Simulation summary

crystal	symmetry	system	method	atomic volume [Å³/atom]	experiment
cobalt metastannate	R3̄	-1% uniaxial strain along [0001]	DFT-r2SCAN	11	-
Cs₂Sr₂PBi	P4mm	+3% biaxial strain in the (100) plane	DFT-r2SCAN	47	-
Sc₃CoRu₂	Cmmm	-	DFT-r2SCAN	16	-
V2FeRu	P4/mmm	-	DFT-r2SCAN	13	-
NbNi3	Pmmn	-	LAK	13	volume 12.32 Å³/atom (diffraction)
WNi₄Al₃	I4/mmm	+1% uniaxial strain along [001]	DFT-r2SCAN	12	-
Mg4HfSn4GeF30	P1	-	DFT-r2SCAN	14	-
CH₃N₃O₂Se	P1̄	+1.6% biaxial strain in the (010) plane	PET-MAD-S 1.6+D3(BJ) (machine-learned potential)	12	-
In2AlP3	Cm	-	DFT-PBEsol	20	-
Hf₁₃Ta₂WC₉N₇	P4/mmm	-	DFT-r2SCAN	12	-
LaIrSbO₆	P3̄1m	-	DFT-PBEsol	14	-
LaCo₃	R3̄m	-	DFT-r2SCAN	18	-
NbWNi₂Rh₂	Imm2	-	DFT-HSE06	14	-
Cu₂Mg(PO₄)₂	P1	-	r²SCAN+U	11	-
HfPd12In3	P4/mmm	-	DFT-r2SCAN	16	-
silver antimony telluride	Cmmm	-	OFR2	27	AgSbTe2 (P4/mmm): volume 27.91 Å³/atom (293 K, diffraction)
SrAg2Se2	P-3m1	-	r²SCAN+rVV10	24	-
Nb₈AuIn	P4mm	-	DFT-r2SCAN	18	-
Sc₂Hf₂Rh₃	R3̄m	-	DFT-r2SCAN	19	-
ferberite (FeWO4)	P2/c	-	r²SCAN+U	11	volume 11.26 Å³/atom (diffraction)
CuSeF	P1̄	-	DFT-r2SCAN	16	-
Tl4MnPu3O12	Im-3m	-	DFT-r2SCAN	15	-
ScPd₂Sn₀.₅Al₀.₅	Fm3̄m	random solid solution	DFT-r2SCAN	17	-
6H-strontium manganite	-	-	DFT-r2SCAN	11	-
T′-La₂PdO₄	-	-	DFT-r2SCAN	15	volume 14.82 Å³/atom (diffraction)
Na₂HfTeO₆	R3̄	-	DFT-r2SCAN	12	-
NaCaTmS3	C2/m	-	r²SCAN+rVV10	22	-
Li₂Hg(HF₂)F₄	C2/m	-	DFT-r2SCAN	11	-
NbCrB₃	C2/m	2 + 2 superlattice	DFT-PBEsol	9	-
IrPdGe2	P21/m	-	DFT-r2SCAN	16	-
LiLuSi2O6	R-3	-	DFT-PBEsol	10	-
BaMg₂In	P4/nmm	-	DFT-r2SCAN	33	-